r²SCAN with HSE06 band edges gives a Se self-interstitial (Se_i) in HgRh2Se4 in #227 (in the growth environment that most promotes this defect) (remark: further charges may be stable) a formation energy at the VBM for charge state 0 of 2.04 eV.
r²SCAN+rVV10 shifted to the HSE06 gap gives C16H17IN2O3 in #2 a direct-transition absorption onset at α = 1 × 10⁴ cm⁻¹ of 4.19 eV, a calculated absorption onset relative to the band gap of 0.00 eV, a direct-transition absorption onset at α = 10 × 10⁴ cm⁻¹ of 4.27 eV, a direct optical absorption coefficient α at λ = 589 nm of 0.00 per μm and a photovoltaic efficiency limit of a 0.5 μm film from direct optical transitions of 0.0 %.
r²SCAN+U gives CaMnO3 in #148 an energy above the convex hull of 52 meV per atom and a theoretical density of 4.12 g/cm3.
HSE predicts that CaBi2Nb2O9 in Cmc21 has a calculated smallest direct band-gap energy Eg,dir of 4.03 eV. Experiment gives it a band gap of 3.46 eV (powder, UV-visible absorption edge).
r²SCAN+rVV10 predicts that Cs3KCl4 in Cmmm has an energy above the convex hull of 47 meV per atom, an energy of cohesion of 3.34 eV per atom and a theoretical density of 3.11 g/cm3.
HSE12s gives a 2D slab of Ta2AgF12 in #2 (number of layers: 2) a workfunction of 9.59 eV.
r²SCAN gives a W dopant on a Nb site (W_Nb) in VNbO4 in #51 (substitution level 1/4) an a of 3.940 Å, a cell parameter along the b axis of 6.248 Å, a cell length c of 8.686 Å, an avg. dopant–NN distance (5 neighbors) of 1.928 Å and a relative change in mean atomic volume of -0.384 %.
GGA-PBEsol predicts that MgZn7S4O4 in Cm (remark: doubtful) has a hole conductivity effective mass (directional harmonic mean) of 0.471 m_e.